Computed values

Within r2SCAN+rVV10, rhombohedral Ba2NF(01-12)/hexagonal MoTe2(0001), lattice match 2 is found to have a work of interfacial separation of 0.457 J/m2 and a minimum atom–atom distance between film and substrate of 3.54 Å.

Within r2SCAN meta-GGA, orthorhombic Al16La2Pd9 [Immm, #71] is found to have a resistivity × MFP, worst axis of 48.6 ×10⁻¹⁶ Ω m².

Within r2SCAN meta-GGA, Y3Ni2Si4 [C2/m] is found to have a ΔH_f of -0.89 eV/atom.

The neutral B interstitial in trigonal C3Nb2Ta4 [P3m1, #156] (36-atom supercell, elemental reference states) was studied in DFT (PBEsol), where its formation energy equals -0.43 eV.

cubic CuMgPbPt [F-43m, #216] was studied in PBEsol+SOC, where its ΔH_f equals -0.12 eV/atom.

monoclinic Co(IO3)2·4H2O [P21/c, #14] was studied in r2SCAN+rVV10, where its μ_0M equals 0.16 T.

Within r2SCAN+rVV10 with HSE06 band edges, hexagonal CaAgP(10-10)/tetragonal SnF4(001) is found to have an E_v(CaAgP) - E_v(SnF4) of 5.59 eV and an E_c(CaAgP) - E_c(SnF4) of 0.19 eV.

tetragonal CoHf2In [P4/mmm, #123] (opposite spins on successive (001) layers) was studied in DFT (PBEsol), where its cell volume per atom equals 18.0 Å³/atom.

Within r2SCAN meta-GGA, tetragonal HfIn [P4/mmm, #123] is found to have a bare plasma frequency ω_pl of 5.46 eV, a root mean square (RMS) electron velocity on the Fermi surface of 6.78 ×10⁵ m/s, an interconnect figure of merit ρλ of 11.5 ×10⁻¹⁶ Ω m², a ħω_p,min of 4.51 eV, a maximum Drude plasma frequency of 5.87 eV and a best-axis ρλ of 10.2 ×10⁻¹⁶ Ω m².

monoclinic CuK2Te2 [C2/m, #12] was studied in r2SCAN+rVV10, where its electronic DOS at the Fermi energy equals 0.28 per eV per atom.

orthorhombic B2FeV2 [Immm, #71] was studied in r2SCAN meta-GGA, where its unscreened Drude ħω_p equals 3.99 eV, its lowest of the three principal unscreened plasma energies equals 3.87 eV, its lowest plasmon energy equals 23.08 eV, its solar absorptance α_s (opaque) equals 41 %, its luminous transmittance T_lum for a 10 nm thin film equals 21 % and its width of the photon-energy range with hyperbolic dispersion equals 0.00 eV.

Within r2SCAN meta-GGA, orthorhombic AsV [Cmcm, #63] is found to have an AFM ordering temperature (T_N) of 263 K, a mean-field estimate of the ordering temperature of 362 K, a Weiss constant θ of -113 K, a magnon bandwidth of 276 meV and a speed of the fastest magnons of 57 km/s.

orthorhombic FHO3S [P212121, #19] was studied in r2SCAN meta-GGA, where its r2SCAN gap without SOC equals 7.11 eV.

monoclinic Br4CsLiPb [P21/m, #11] was studied in r2SCAN+rVV10, where its conduction-band density-of-states effective mass equals 6.0 mₑ, its effective DOS N_c (T = 300 K) equals 3.7e+20 per cm³, its CB1–CB2 separation equals 0.00 eV, its m_h equals 2.3 mₑ, its valence band DOS mass equals 4.1 mₑ and its N_V (300 K) equals 2.1e+20 per cm³.

Within MVS, orthorhombic Al3MoSc2Ti2 [F222, #22] (remark: doubtful: the average over energy may be far from the value at the Fermi level itself, and can even change the other way) is found to have a density of states N(E) averaged over approximately E_F ± 0.4 eV of 0.446 states/eV per atom.

AlTi4N3 [P63/mmc] was studied in vdW-DF3-opt2 (remark: without LO-TO splitting), where its highest-frequency Γ mode without LO–TO splitting equals 614 cm⁻¹. In the lab, AlTi4N3 (P63/mmc) shows a highest zone-centre phonon of 592 cm⁻¹ (300 K, Raman scattering).